Computed values

keatite (silica) (space group P43212), [110] axis strained uniaxially by -4.5% by Vashishta (force field) -> mean atomic volume 13.4 Å^3/atom; vs experiment: unstrained SiO2 (P43212): volume = 13.22 Å³/atom (293 K, diffraction)